Simulation summary

Co3Cu (No. 166) was studied in r2SCAN, where its field gradient Vzz (Cu) equals 0.04 ×10²¹ V/m², its field gradient's asymmetry (Cu) equals 0.00, its quadrupole coupling size (Cu) equals 0.220 MHz and its highest NQR line (Cu) equals 0.110 MHz.
RbCd(NO2)3 (No. 146) was studied in r2SCAN, where its largest Pockels coefficient equals 3.50 pm/V, its largest n3r equals 16.0 pm/V and its largest n3r over the permittivity along the field equals 2.75 pm/V.
Within r2SCAN, a (110)-oriented V3Ag2 surface (No. 139) (6.4 Å thick) is found to have a surface energy of 1.83 J/m2.
Within HSE06, AgCd2GaTe4 (I-42m) is found to have a least vertical distance from the electrons' band to the next, near its edge, in HSE06, up to 5 eV of 1.47 eV.
The N vacancy (V_N) in beta-NbON was studied in HSE06, where its transition level above valence band (+3/+1) equals 1.49 eV and its transition level below conduction band (+3/+1) equals 1.28 eV.
N-type conduction in kyanite (Al2SiO5) was studied in HSE06 + spin-orbit coupling, where its Seebeck coefficient at 900 K (doping 1e+18 per cm³) equals -522 μV/K, its Seebeck coefficient at 900 K (doping 1e+19 per cm³) equals -326 μV/K and its Seebeck coefficient at 900 K (doping 1e+20 per cm³) equals -146 μV/K.
Within r2SCAN, Pd8Al2Si (C2/m) is found to have a permittivity at 633 nm (ε1) of -4.9 and a permittivity at 633 nm (ε2) of 20.
Within r2SCAN, Fe2Co3Al (No. 65) is found to have an interband ε2 (3 eV) of 17 and an interband ε2 (5 eV) of 5.7.
Within r2SCAN, a (0001)-oriented SrLaCu2Si2 surface (No. 164) (terminated by half a plane of Sr, with CuSi beneath) is found to have a surface energy of 1.14 J/m2.
A thin film exposing the (110) face of HfTiCu (around 11 Å in thickness) was studied in HSE06, where its theoretical band gap equals 0.00 eV.
a-ZnGaOx (Zn:Ga = 76:24) was studied in r²SCAN+rVV10 (remark: a learned potential made the glass), where its Cahill-Pohl minimum thermal conductivity at 300 K equals 0.94 W/(m K), its Cahill-Pohl minimum thermal conductivity at high temperature equals 1.1 W/(m K), its longitudinal speed of sound equals 5.06 km/s and its transverse speed of sound equals 2.53 km/s.
PbFeGe3O7(OH)2·H2O (No. 11) (evaluated at temperature T = 300 K) was studied in r²SCAN+U, where its frequency below which heat is carried (50%) equals 47 cm-1.
FeVF6 (No. 148) (evaluated at temperature T = 300 K) was studied in r²SCAN+U, where its cubic forces at classical thermal displacements percent of harmonic equals 20, its four phonon percent of heat carrying phonons scattering equals 9 and its tunnelling percent of conductivity equals 7.
Within r2SCAN, YSc2S4 (No. 63) is found to have an interband ε2 (0.5 eV) of 11, an interband ε2 (0.75 eV) of 12, an interband ε2 (1 eV) of 7.1, an interband ε2 (1.25 eV) of 5.6, an interband ε2 (1.5 eV) of 2.9 and an interband ε2 (2 eV) of 0.84.
Within r2SCAN, HfRh4 (No. 87) is found to have an electrons per atom (filled shells, Hf 5d) of 2.8, a band centre from the Fermi level (filled shells, Hf 5d) of -3.06 eV, an electrons per atom (filled shells, Rh 4d) of 8.2 and a band centre from the Fermi level (filled shells, Rh 4d) of -2.79 eV.
In2HfBr2I4 (C2/m) (+3% biaxial strain in the (100) plane) was studied in HSE06 (remark: doubtful), where its hole mass (harmonic mean over directions) equals 1.113 m_e.
Within r2SCAN, Sc2FeIr5B2 (No. 127) is found to have a volume of 13.3 Å³/atom. As measured, it has a volume of 13.30 Å³/atom (diffraction).
Within HSE06, MgGa2HfN4 (No. 10) (in the MgSc2HfN4 lattice) is found to have a theoretical band gap of 2.54 eV.
orthorhombic LaRhO3 was studied in PBE+D3, where its energy of formation equals -2.17 eV/atom.
Within HSE06, Pd2Cd (No. 2) is found to have a density of states within about 0.4 eV of the Fermi level of 0.251 states/eV per atom.
monoclinic Ga2S3 (evaluated at temperature T = 600 K) was studied in r2SCAN, where its median free path (heat carriers) equals 43 nm, its median speed (heat carriers) equals 2.5 km/s and its median lifetime (heat carriers) equals 15 ps.
La5Pd2In19 (No. 123) was studied in r2SCAN, where its resistivity times mean free path along worst axis equals 44.2 ×10⁻¹⁶ Ω m².
MoNi5 (Cmmm) was studied in AM05, where its density of states within about 0.2 eV of the Fermi level equals 0.911 states/eV per atom.
Within HSE06 + spin-orbit coupling, SbSeI (No. 62) is found to have a undoped Seebeck coefficient (a, 900 K) of -303 μV/K, a undoped Seebeck coefficient (b, 900 K) of -692 μV/K and a undoped Seebeck coefficient (c, 900 K) of -545 μV/K.
Within r2SCAN, Pd8InSb2 (No. 8) is found to have a theoretical band gap with spin-orbit coupling of 0.00 eV.
H in an interstitial position (H_i) in Al2SiTe (No. 122) was studied in DD-RSH-CAM, where its transition level above valence band (+1/-1) equals 0.87 eV and its transition level below conduction band (+1/-1) equals 0.78 eV.
NbMo2GaB4 (No. 47) was studied in r2SCAN, where its net moment equals 0.00 μB/atom.
AgAuSnO2 (No. 15) was studied in LDA (remark: doubtful: it relaxed to a cell whose proportions differ from the given one's by over 8%; without LO-TO splitting), where its top optical phonon equals 555 cm-1.
Within r2SCAN, Sr2BiIrO6 (No. 14) is found to have a states at the Fermi level of 0.26 per eV per atom.
a (100)-oriented SmPdSn surface (No. 62) (Sm-terminated, with PdSn beneath) was studied in r2SCAN, where its surface energy equals 1.25 J/m2.
Cu3SF2 (Imm2) was studied in r2SCAN, where its resistivity times mean free path along worst axis equals 228 ×10⁻¹⁶ Ω m².
The N vacancy (V_N) in Mg8B5N10I (No. 74) (16j site at (0.14, 0.04, 0.65)) was studied in DD-RSH-CAM (remark: further charges may be stable), where its transition level above valence band (+1/0) equals 4.59 eV, its transition level below conduction band (+1/0) equals 0.77 eV, its transition level above valence band (0/-1) equals 5.25 eV and its transition level below conduction band (0/-1) equals 0.12 eV.